Calculated properties

Measurements on Mg3As2 (Ia-3) find a band gap of 2.6 eV (cubic). DFT-HSE06 predicts that Mg3As2 [Ia-3] has a theoretical smallest direct gap of 2.05 eV and a theoretical SOC-corrected band gap of 1.96 eV.
HSE12s gives SnPt<sub>4</sub> [I4/m] a cell volume per atom of 15.9 Å³/atom.
DFT-r2SCAN predicts that Ag<sub>2</sub>Pt<sub>3</sub>Ni [P-3m1] has a size of the spin moment per nickel atom with spin-orbit interaction included of 1.11 μB and a net spin moment with SOC of 1.38 μB per formula unit.
r2SCAN+rVV10 predicts that GeSbTe<sub>3</sub> [P2<sub>1</sub>/m] has a Fermi-level DOS including spin-orbit effects of 0.50 per eV per atom.
DFT-r2SCAN gives Ga<sub>2</sub>Cu<sub>5</sub>Ca [Immm] a bulk resistivity times mean free path along the axis where the product is largest of 14.2 ×10⁻¹⁶ Ω m².
r2SCAN+rVV10 predicts that MgCdIn2 [I4/mmm] has an enthalpy of formation of -0.05 eV atom⁻¹.
DFT-r2SCAN gives Pt<sub>6</sub>Pd<sub>2</sub>LaCaB<sub>2</sub> [P6/mmm] a N(E<sub>F</sub>) of 0.24 per eV per atom.
DFT-r2SCAN predicts that the (10-11) surface of Ca2Zn7 [R-3m] has a surface energy σ of 0.96 J m⁻².
DFT-r2SCAN predicts that SnMg<sub>5</sub>Li<sub>3</sub>As<sub>3</sub> [R3m] has a nearest-neighbour Li–As distance of 2.61 Å, a nearest-neighbour Mg–As distance of 2.68 Å and a nearest-neighbour Mg–Sn distance of 2.77 Å.
MACE-MPA-0 (machine-learned potential) predicts that Co<sub>2</sub>FeMnGe<sub>2</sub> [Pmc2<sub>1</sub>] (1:1 superlattice) has an elastic Debye temperature θ<sub>D</sub> of 338.7 K.
r2SCAN with HSE06's shift gives glassy Hf-Lu-Si-O (cation ratio Hf:Lu:Si = 57:37:6) (remark: a learned potential made the glass) a theoretical Tauc gap of 5.56 eV and a n(633 nm) of 2.004.
DFT-r2SCAN predicts that Sc5AgS8 [F-43m] has a m<sub>h</sub>* (harmonic average over directions) of 0.887 m_e.
PBEsol+D3(BJ) predicts that CuI<sub>2</sub>O<sub>6</sub> [P2<sub>1</sub>] has a theoretical largest eigenvalue gap in the neighborhood of the Fermi level of 1.533 eV and a theoretical energy of the lowest unoccupied state relative to the highest occupied state of 0.368 eV.
Measurements on Li2Te (Fm-3m) find a volume of 22.93 Å³/atom (diffraction). SG4 gives Li2Te [P63/mmc] a cell volume per atom of 22.3 Å³/atom.
r2SCAN+rVV10 predicts that C<sub>5</sub>H<sub>6</sub>N<sub>2</sub> [P2<sub>1</sub>2<sub>1</sub>2<sub>1</sub>] has an energy above hull (E<sub>hull</sub>) of 154 meV atom⁻¹, a cohesive energy (E<sub>coh</sub>) of 4.85 eV atom⁻¹ and a volumetric mass density of 1.39 g/cm³.
DFT-r2SCAN gives Mg2Nb2S7 [C2/m] a frequency of the lowest Γ-point optical mode (negative values denote imaginary frequencies) of -107.7 cm⁻¹.
DFT-r2SCAN gives Zn<sub>4</sub>Cu<sub>2</sub>Pt [I4/mmm] an unscreened plasma energy of the conduction electrons of 5.27 eV, a minimum principal-axis bare plasma energy ħω_p,min of 4.71 eV, an energy of the lowest plasmon mode of 10.71 eV, a plasmonic FOM (−Re ε/Im ε) at 633 nm of 0.69, a solar-weighted absorptance of an optically thick sample of 34 % and a visible transmittance T<sub>vis</sub> at a film thickness of 10 nm of 28 %.
DFT-r2SCAN predicts that Al<sub>3</sub>Zn<sub>2</sub>Mg [Immm] has a Zn 3d PDOS at E<sub>F</sub> (states/eV/Zn atom) of 0.013 and an Al 3p PDOS at E<sub>F</sub> (states/eV/Al atom) of 0.30.
r2SCAN shifted to the HSE06 gap predicts that SnNaCsO<sub>3</sub> [Cmcm] has a refractive index in the long-wavelength limit of 1.78, a high-frequency relative permittivity of 3.18, a refractive index n (λ = 589 nm) of 1.82, an optical anisotropy Δn in the long-wavelength limit of 0.046, a birefringence at 589 nm of 0.051 and a reciprocal dispersive power of 32.
DFT-r2SCAN predicts that ZnCuBa<sub>2</sub>O<sub>4</sub> [P4/mmm] has a CBM effective mass of 0.94 m_e.
DFT-r2SCAN gives the Co 2p core level of CoPtO2 [R-3m] (reference: CoTe2, in space group 164) a Fermi-level-referenced binding energy (BE) of 779.83 eV, a ΔBE of 1.77 eV, an initial-state shift of 1.56 eV and a relaxation contribution to the binding energy shift of 0.21 eV.
DFT-r2SCAN gives Ga<sub>2</sub>NiY<sub>5</sub> [Pbam] a 450 nm reflectance of 45 %, a 550 nm reflectance of 49 %, a 633 nm reflectance of 55 % and a 650 nm reflectance of 56 %.
HSEsol+SOC gives AlGaCuAu [F-43m] (same cell size and shape as NiCuGaAl) a DOS within ~0.2 eV of E<sub>F</sub> of 0.228 states/eV per atom and a mean magnitude of the group velocity on the Fermi surface of 7.691 10⁵ m/s.
DFT-r2SCAN predicts that AgSr<sub>2</sub>SbO<sub>6</sub> [P2<sub>1</sub>/c] (temp. 600 K) has a median MFP of heat-carrying phonons of 9.6 nm, a v<sub>median</sub> of heat-carrying phonons of 2.7 km s⁻¹ and a median τ of heat-carrying phonons of 3.1 ps.